Simulation summary

- manganese sesquioxide (Pnma, orthorhombic): r2SCAN meta-GGA cell volume per atom 9.4 Å³ per atom [measured: Mn2O3 (Ia-3): volume = 10.45 Å³/atom (diffraction)]
- LuYCu2O4 (R-3m): optB86b-vdW E_form -2.50 eV per atom
- LaTc2Al2B (P4/mmm, tetragonal): r2SCAN meta-GGA shortest Tc–B distance 2.14 Å, shortest Tc–Al distance 2.58 Å, shortest La–B distance 2.85 Å
- MgVCl4 (P2/m): r²SCAN+U+rVV10 E above hull 0.0 meV/atom, D_calc 2.75 g/cc
- La3FeAl3Ge2 (P-62m): r2SCAN meta-GGA density of states at the Fermi level 0.18 per eV per atom
- Mg3MoN4 (P-1), (100) surface: r2SCAN meta-GGA surface energy per unit area 1.05 J m⁻²
- La4Ni3Sb8 (I-42m, tetragonal): r²SCAN+rVV10 total DOS at the Fermi energy calculated with SOC 0.52 per eV per atom
- Sb2Se5 (Ama2): r²SCAN+rVV10 bulk elastic modulus 13 GPa
- NaPt2Zn4(100) surface (P4_2/mnm, tetragonal): r2SCAN meta-GGA adsorption energy of intact H2 (r²SCAN) -0.07 eV
- YCuAuGe2 (I-4m2, tetragonal): r2SCAN meta-GGA orbital-resolved DOS at EF for Y 4d (eV⁻¹ per Y atom) 0.36, orbital-resolved DOS at EF for Cu 3d (eV⁻¹ per Cu atom) 0.071, orbital-resolved DOS at EF for Au 5d (eV⁻¹ per Au atom) 0.063, orbital-resolved DOS at EF for Ge 4s (eV⁻¹ per Ge atom) 0.022, orbital-resolved DOS at EF for Ge 4p (eV⁻¹ per Ge atom) 0.18
- Sc3CoAl3Sn2 (P-62m, hexagonal): r2SCAN meta-GGA magnitude of the Co quadrupole coupling constant 28.7 MHz, highest nuclear quadrupole resonance frequency of cobalt 6.16 MHz, Vzz at the Al nucleus -2.49 ×10²¹ V/m², asymmetry parameter of the electric field gradient at Al 0.08, magnitude of the Al quadrupole coupling constant 8.82 MHz, highest nuclear quadrupole resonance frequency of aluminum 2.64 MHz
- Rh2Al5 (P6_3/mmc, hexagonal): r2SCAN meta-GGA E_form -0.80 eV per atom
- NiOsO4 (Cmmm, orthorhombic): r2SCAN meta-GGA bulk elastic modulus 198 GPa
- Sr2CaAs2 (Ibam, orthorhombic), valence-band holes: HSE06 + SOC Seebeck coefficient S at T = 900 K and doping concentration 1e+18 cm⁻³ 673 μV K⁻¹, Seebeck coefficient S at T = 900 K and doping concentration 1e+19 cm⁻³ 475 μV K⁻¹, Seebeck coefficient S at T = 900 K and doping concentration 1e+20 cm⁻³ 284 μV K⁻¹, Seebeck coefficient S at T = 900 K and doping concentration 1e+21 cm⁻³ 122 μV K⁻¹
- Li2ScSbO (P4/mmm): HSE06 hybrid DFT theoretical band gap 0.00 eV
- NbVB4 (P6/mmm, hexagonal): r2SCAN meta-GGA magnitude of the V quadrupole coupling constant 1.75 MHz, highest nuclear quadrupole resonance frequency of vanadium 0.375 MHz, Vzz at the B nucleus 0.20 ×10²¹ V/m², asymmetry parameter of the electric field gradient at B 0.00, magnitude of the B quadrupole coupling constant 0.198 MHz, highest nuclear quadrupole resonance frequency of boron 0.099 MHz